Computed values

Formula; Space group; System; Functional; Result; experimental value
Ba3Fe2WO9; #164; 600 K; r2SCAN+U; "lattice heat conductivity 2.6 W/(m·K); isotopically pure κ_ph 2.6 W/(m·K); lattice thermal conductivity κ_L for 100 nm grains 2.2 W/(m·K); thermal diffusivity α (lattice only) 0.87 mm²/s; C_V 2.96 MJ/(m³ K); specific-heat-weighted anharmonic phonon linewidth in percent of frequency 5.0"; -
In2IrO6; Pnnm; at 600 K; r2SCAN meta-GGA; "lattice heat conductivity 2.9 W/(m·K); isotopically pure κ_ph 2.9 W/(m·K); lattice thermal conductivity κ_L for 100 nm grains 2.2 W/(m·K); thermal diffusivity α (lattice only) 1.0 mm²/s; C_V 2.90 MJ/(m³ K); specific-heat-weighted anharmonic phonon linewidth in percent of frequency 5.0"; -
SrMgV(PO4)2; P-1; at 600 K; r2SCAN+U; "lattice thermal conductivity along the a axis 1.8 W/(m·K); phonon thermal conductivity along b 1.4 W/(m·K); κ_L,c 1.5 W/(m·K)"; -
V(SeO3)2; #14; 300 K; r2SCAN+U; "lattice thermal conductivity along the a axis 5.6 W/(m·K); phonon thermal conductivity along b 3.1 W/(m·K); κ_L,c 4.4 W/(m·K)"; -
Pt2AuS4; #10; 300 K; r2SCAN meta-GGA; "lattice heat conductivity 1.5 W/(m·K); isotopically pure κ_ph 1.5 W/(m·K); lattice thermal conductivity κ_L for 100 nm grains 1.3 W/(m·K); thermal diffusivity α (lattice only) 0.79 mm²/s; C_V 1.92 MJ/(m³ K); specific-heat-weighted anharmonic phonon linewidth in percent of frequency 5.2"; -
CuZnSnO4; #74; 600 K; r2SCAN meta-GGA; "lattice heat conductivity 8.5 W/(m·K); isotopically pure κ_ph 8.6 W/(m·K); lattice thermal conductivity κ_L for 100 nm grains 5.3 W/(m·K); thermal diffusivity α (lattice only) 2.5 mm²/s; C_V 3.35 MJ/(m³ K); specific-heat-weighted anharmonic phonon linewidth in percent of frequency 3.0"; -
ordered Hg0.5Zn0.5S; #122; 300 K; r2SCAN meta-GGA; "lattice heat conductivity 1.2 W/(m·K); isotopically pure κ_ph 1.3 W/(m·K); lattice thermal conductivity κ_L for 100 nm grains 0.90 W/(m·K); thermal diffusivity α (lattice only) 0.73 mm²/s; C_V 1.70 MJ/(m³ K); specific-heat-weighted anharmonic phonon linewidth in percent of frequency 3.1"; -
MgScRhO4; #74; 300 K; r2SCAN meta-GGA; "lattice thermal conductivity along the a axis 36 W/(m·K); phonon thermal conductivity along b 43 W/(m·K); κ_L,c 32 W/(m·K)"; -
Mg2Te2O7; #8; 300 K; r2SCAN meta-GGA; "lattice heat conductivity 3.5 W/(m·K); isotopically pure κ_ph 3.5 W/(m·K); lattice thermal conductivity κ_L for 100 nm grains 2.7 W/(m·K); thermal diffusivity α (lattice only) 1.5 mm²/s; C_V 2.33 MJ/(m³ K); specific-heat-weighted anharmonic phonon linewidth in percent of frequency 2.8"; -
cubic spinel zinc gallium oxide; -; 300 K; r2SCAN meta-GGA; "lattice heat conductivity 24 W/(m·K); isotopically pure κ_ph 24 W/(m·K); lattice thermal conductivity κ_L for 100 nm grains 9.8 W/(m·K); thermal diffusivity α (lattice only) 7.9 mm²/s; C_V 3.03 MJ/(m³ K); specific-heat-weighted anharmonic phonon linewidth in percent of frequency 1.5"; thermal conductivity = 22.9 W/(m K) (single crystal, 295 K, 2-omega method)
Si(SeO3)2; #14; 300 K; r2SCAN meta-GGA; "lattice thermal conductivity along the a axis 18 W/(m·K); phonon thermal conductivity along b 8.7 W/(m·K); κ_L,c 14 W/(m·K)"; -
MgNi2O4; I41/amd; at 300 K; r2SCAN+U; "lattice thermal conductivity along the a axis 24 W/(m·K); phonon thermal conductivity along b 24 W/(m·K); κ_L,c 19 W/(m·K)"; -
Na4CuAuAs2; #12; 300 K; r2SCAN meta-GGA; "lattice heat conductivity 1.5 W/(m·K); isotopically pure κ_ph 1.5 W/(m·K); lattice thermal conductivity κ_L for 100 nm grains 1.2 W/(m·K); thermal diffusivity α (lattice only) 0.80 mm²/s; C_V 1.86 MJ/(m³ K); specific-heat-weighted anharmonic phonon linewidth in percent of frequency 3.3"; -
PbMn2SnO8; Cmmm; at 600 K; r2SCAN+U; "lattice heat conductivity 8.5 W/(m·K); isotopically pure κ_ph 8.5 W/(m·K); lattice thermal conductivity κ_L for 100 nm grains 6.4 W/(m·K); thermal diffusivity α (lattice only) 2.5 mm²/s; C_V 3.42 MJ/(m³ K); specific-heat-weighted anharmonic phonon linewidth in percent of frequency 2.9"; -
BaCuSi2P3; P21/m; at 600 K; r2SCAN meta-GGA; "lattice heat conductivity 0.88 W/(m·K); isotopically pure κ_ph 0.88 W/(m·K); lattice thermal conductivity κ_L for 100 nm grains 0.77 W/(m·K); thermal diffusivity α (lattice only) 0.48 mm²/s; C_V 1.83 MJ/(m³ K); specific-heat-weighted anharmonic phonon linewidth in percent of frequency 4.0"; -
CuVO3F; #2; 600 K; r2SCAN meta-GGA; "lattice heat conductivity 3.5 W/(m·K); isotopically pure κ_ph 3.5 W/(m·K); lattice thermal conductivity κ_L for 100 nm grains 3.1 W/(m·K); thermal diffusivity α (lattice only) 0.99 mm²/s; C_V 3.50 MJ/(m³ K); specific-heat-weighted anharmonic phonon linewidth in percent of frequency 5.8"; -